PbSbO(PO4) (P-1, triclinic) / HSE06 hybrid DFT / calculated least direct gap: 4.52 eV / calculated band gap with spin-orbit coupling: 3.73 eV / calculated least direct gap with spin-orbit coupling: 4.23 eV
Na2TlNpBr8 (P2/m, monoclinic) / HSE06 hybrid DFT / calculated least direct gap: 0.68 eV
UGeCl6 (R-3, rhombohedral) / HSE06 hybrid DFT / calculated least direct gap: 2.68 eV
HfSe2 (R-3m) / HSE06 hybrid DFT / calculated least direct gap: 2.23 eV / calculated band gap with spin-orbit coupling: 0.83 eV / calculated least direct gap with spin-orbit coupling: 1.97 eV; vs experiment: HfSe2 (1T, P-3m1): smallest direct gap = 2.02 eV (reflectivity); HfSe2 (P-3m1): band gap = 1.24 eV (300 K, transmittance and thermoreflectance)
Ca3Y9Al18CrSiO48 (P1, triclinic) / HSE06 hybrid DFT / calculated least direct gap: 1.86 eV
C14H10HgN6S2 (C2/c, monoclinic) / r2SCAN+rVV10 / calculated least direct gap: 2.27 eV / calculated band gap with spin-orbit coupling: 2.22 eV
AgCu2NbSe4 (P-42m, tetragonal) / HSE06 hybrid DFT / calculated least direct gap: 2.68 eV / calculated band gap with spin-orbit coupling: 1.99 eV
ZrTeSe2 (P21/m, monoclinic) / HSE06 hybrid DFT / calculated least direct gap: 0.51 eV / calculated band gap with spin-orbit coupling: 0.29 eV